First-principles data

CsErSiS4 (space group P212121), (011) surface, ending in S (out of 3 S) over half a plane of Er, S, Si, 2 S (out of 3 S) and Cs, from the bulk band edges
functional: r2SCAN+rVV10
remark: 4f levels left out
surface ionisation energy: 6.04 eV

NaCl-type YbTe
functional: r²SCAN
V/N: 30.8 Å^3/atom
expt.: volume 32.31 Å³/atom (diffraction)

NbVC$_2$ (space group R$\bar{3}$m, No. 166)
functional: r2SCAN + SOC
orbital moment of V for a-axis magnetisation: -0.004 Bohr magnetons

Ca$_2$HfRh$_5$Si$_2$ (space group P4/mbm, No. 127)
functional: r²SCAN
V/N: 16.6 Å^3/atom

Ba$_3$Pd$_4$Bi$_2$Sb$_2$ (space group P$\bar{3}$m1, No. 164)
functional: r2SCAN+rVV10
unscreened plasma frequency: 3.68 eV
r.m.s. Fermi speed: 5.78 ×10⁵ m/s
figure of merit ρ$_{0λ}$: 23.8 ×10⁻¹⁶ Ω m²
ω$_p$,min: 0.39 eV
maximum plasma frequency: 4.50 eV
product of resistivity and electron mean free path along the most favourable axis: 15.9 ×10⁻¹⁶ Ω m²

GdB$_{12}$ (space group Fm$\bar{3}$m, No. 225)
functional: r²SCAN
C$_{11}$: 446 GPa
C$_{12}$: 109 GPa
C$_{44}$: 249 GPa

La$_2$Ru$_3$Si (space group R$\bar{3}$m, No. 166)
functional: r²SCAN
C$_{11}$: 191 GPa
C$_{12}$: 109 GPa
C$_{13}$: 105 GPa
C$_{33}$: 241 GPa
C$_{44}$: 26.4 GPa
C$_{14}$: -0.7 GPa

RaBaGe (space group F$\bar{4}$3m, No. 216)
functional: r²SCAN
magnetic moment per atom: 0.00 μB per atom

Sc$_4$Au$_3$In (space group R$\bar{3}$m, No. 166), +1% biaxial strain in the (10-10) plane
functional: r²SCAN
frequency of the lowest Γ-point optical mode (negative values denote imaginary frequencies): 13.52 cm-1

I41md NbAs(103) on C2/c Ta2O5(110)
functional: r2SCAN+rVV10
remark: this method failed a lab check: work of separation
work of separation (WoS): 0.760 J m⁻²

LaPdF$_6$ (space group Fm$\bar{3}$m, No. 225)
functional: r²SCAN
average Bader volume per La atom: 19.6 Å3
average Bader volume per Pd atom: 12.2 Å3
average Bader volume per F atom: 17.0 Å3

ZnMnO$_3$ (space group C2/m, No. 12)
functional: r2SCAN+U shifted to the HSE06 gap
refractive index (589 nm, 27° from c): 2.49
RI at 589 nm (along b): 2.55
refractive index for 589 nm light polarised at an angle of 12° to the a-axis: 2.61